Computed values

crystal  symmetry  case  expt.  method  remark  result
orthorhombic WRh<sub>2</sub>Cu  #59  -  -  r2SCAN  -  unscreened plasma energy of free electrons 4.43 eV; least unscreened plasma energy over polarisations 3.22 eV; lowest plasmon 20.99 eV; sunlight absorbed by an opaque piece 39 %; daylight through a 10 nm film 13 %; width of hyperbolic range 0.00 eV
CuPS  Pnma  (011) surface  -  r2SCAN  -  work function 5.3 eV
hexagonal Er<sub>5</sub>NiPb<sub>3</sub>  #193  (0001)-oriented surface, outermost layer Er<sub>2</sub>Ni, subsurface Er<sub>3</sub>Pb<sub>3</sub> and, on the other side, outermost layer Er<sub>3</sub>Pb<sub>3</sub>, subsurface Er<sub>2</sub>Ni  -  r2SCAN  -  mean surface energy 1.13 J/m²; mean tensile surface stress averaged over directions 0.3 N/m
monoclinic Ba<sub>4</sub>SbAs<sub>3</sub>O<sub>14</sub>  #12  -  -  r2SCAN+D3(BJ)  doubtful: it includes the strain energy of another functional's geometry  energy of mixing from Ba2Sb2O7 and Ba2As2O7 in the Imma structure -15.74 meV/atom
NbMoAl6  P4/mmm  -  -  HSEsol  -  computed band gap 0.0 eV
InSbSe3  Cmc21  -  -  r2SCAN + SOC  -  valence spin splitting 74 meV; conduction spin splitting 86 meV
tetragonal Ba<sub>2</sub>MgAgAu  #129  -  -  r2SCAN  -  volume 35 Å³/atom
rhombohedral BaSr<sub>7</sub>CoFe<sub>7</sub>O<sub>24</sub>  #160  -  -  r2SCAN+U  -  energy of formation -2.2 eV/atom
ZrCoPt2  P4/mmm  -  -  r2SCAN  -  electrons per atom (filled shells, Zr 4d) 3.0; band centre from the Fermi level (filled shells, Zr 4d) -3.60 eV; electrons per atom (filled shells, Co 3d) 7.8; band centre from the Fermi level (filled shells, Co 3d) -2.15 eV; electrons per atom (filled shells, Pt 5d) 8.9; band centre from the Fermi level (filled shells, Pt 5d) -4.16 eV
tetragonal Y<sub>2</sub>Ni<sub>4</sub>CuSb<sub>3</sub>  #115  -  -  r2SCAN  -  colour CIELAB (L*) 70; colour CIELAB (a*) 2; colour CIELAB (b*) 2; colour CIELAB (C*) 3
monoclinic LaY<sub>7</sub>O<sub>12</sub>  #15  Y on the La site (Y<sub>La</sub>)  -  r2SCAN with HSE06 band edges  Its formation energy is below zero at every Fermi level, so either the crystal takes up this defect in bulk, or a competing phase that would limit it isn't listed  transition level above valence band (0/-1) 5.12 eV; transition level below conduction band (0/-1) 0.45 eV
monoclinic P<sub>2</sub>S<sub>7</sub>  #14  F substitutional on S (F<sub>S</sub>), Wyck. 4e, frac. coords 0.45 0.1 0.62, defect's lowest-energy growth limit  -  r2SCAN+rVV10 with HSE06 band edges  -  formation energy with Fermi level at valence band top (charge +1) -0.16 eV; formation energy with Fermi level at valence band top (charge 0) 1.60 eV; formation energy with Fermi level at valence band top (charge -1) 3.12 eV
rhombohedral ScNi<sub>4</sub>Ga<sub>2</sub>Al  #166  -  -  r2SCAN  -  absorption of a small sphere in water (400 to 700 nm) 18 μm²/μm³; absorption of a small sphere in water (700 to 1350 nm) 7.8 μm²/μm³
Ti2Rh3Al  P-3m1  -  -  r2SCAN  -  electrons per atom (filled shells, Ti 3d) 2.7; band centre from the Fermi level (filled shells, Ti 3d) -2.86 eV; electrons per atom (filled shells, Rh 4d) 8.4; band centre from the Fermi level (filled shells, Rh 4d) -3.58 eV; electrons per atom (filled shells, Al 3p) 2.3; band centre from the Fermi level (filled shells, Al 3p) -4.10 eV
PdCoO<sub>2</sub> (0001) (R-3m) deposited on CdAs<sub>2</sub> (110) (I4<sub>1</sub>22)  -  -  -  r2SCAN+rVV10 with HSE06 band edges  this method failed a lab check: a barrier's change between two metals on one substrate  electron barrier 0.12 eV; hole barrier 0.79 eV
monoclinic WNiPt<sub>3</sub>  #15  -  -  r2SCAN  -  net moment 0.0 μB/atom
monoclinic Cs<sub>6</sub>AgCl<sub>5</sub>  #12  -  -  r2SCAN+rVV10  -  electron density of states mass 1.3 m_e; effective density of conduction states at 300 K 3.7e+19 per cm³; distance to the next conduction band 0.20 eV; hole mass 9.5 m_e; hole density of states mass 9.5 m_e; effective density of valence states at 300 K 7.4e+20 per cm³
tetragonal Ba<sub>2</sub>Pt<sub>4</sub>CuIn<sub>3</sub>  #115  -  -  r2SCAN  -  colour CIELAB (L*) 77; colour CIELAB (a*) 3; colour CIELAB (b*) 5; colour CIELAB (C*) 6
AuLiKFrTe2  No. 156  -  -  PBEsol  -  volume 34 Å³/atom
triclinic AgCo(SO<sub>4</sub>)<sub>2</sub>  #2  -  -  r2SCAN+U  -  gap slope with pressure -34.8 meV/GPa; computed gap slope with log volume 1.32 eV; computed least direct gap slope with log volume 1.46 eV; log moment slope with log volume 0.01; hydrostatic bulk modulus 37.9 GPa
rhombohedral Y<sub>2</sub>GeSe  #166  -  -  WC  -  density of states within about 0.4 eV of the Fermi level 0.266 states/eV per atom
triclinic CH<sub>7</sub>N<sub>5</sub>O<sub>3</sub>  #2  -  volume = 9.08 Å³/atom (296 K, diffraction)  r2SCAN+rVV10  -  volume 8 Å³/atom
rhombohedral Pt<sub>3</sub>TeS<sub>4</sub>Se  #146  isolated sheet, number of layers: 1  -  r2SCAN+rVV10  -  cleavage energy 0.4 J/m2
tetragonal Sm<sub>2</sub>Hf<sub>2</sub>O<sub>5</sub>S<sub>2</sub>  #139  -  -  r2SCAN shifted to the HSE06 gap  -  refractive index at long wavelengths 2.19; electronic permittivity 4.79; refractive index at 589 nm 2.26; birefringence at long wavelengths 0.006; birefringence at 589 nm 0.013; Abbe number 25